At the hybrid DFT (HSE06) level, chalcopyrite magnesium silicon nitride shows an average volume per atom of 10.5 A^3/atom.
According to r2SCAN+rVV10, Sc<sub>2</sub>Te<sub>2</sub>Se (space group R-3m, No. 166) has an average volume per atom of 27.5 A^3/atom.
According to DFT (r2SCAN), BaCoF<sub>4</sub> (space group Cmc2<sub>1</sub>, No. 36) has an average volume per atom of 14.8 A^3/atom. In the lab, it shows a volume of 15.11 Å³/atom (296 K, diffraction).
At the hybrid DFT (HSE06) level, Ti4TaAg3 (space group P4/mmm) shows an average volume per atom of 17.3 A^3/atom.
According to DFT-LDA, La<sub>2</sub>CoSn (space group R3m, No. 160) has an average volume per atom of 24.4 A^3/atom.
According to DFT (r2SCAN), V2Be3Si (space group R-3m) has an average volume per atom of 10.2 A^3/atom.
At the DFT (r2SCAN) level, SrCdSn (space group P6<sub>3</sub>mc, No. 186) shows an average volume per atom of 29.3 A^3/atom.
According to SOGGA, Sb<sub>3</sub>AlNAs<sub>3</sub> (space group Cm, No. 8) (+3% biaxial strain in the (001) plane) has an average volume per atom of 24.1 A^3/atom.